[measured] ErSi2Ni (Cmcm, Z = 4, 295 K, diffraction): volume of the conventional unit cell = 255.8 Å³
[measured] LuMnO3 (hexagonal YMnO3 type, P63cm, 30 atoms per cell): volume of the conventional unit cell = 360.7 Å³
[measured] La2H3Se (P-3m1, Z = 1, powder, 298 K, neutron diffraction): volume of the conventional unit cell = 103.3 Å³
[measured] Mg3N2 (D5_3 (bixbyite type), Ia-3, 80 atoms per cell): volume of the conventional unit cell = 982.1 Å³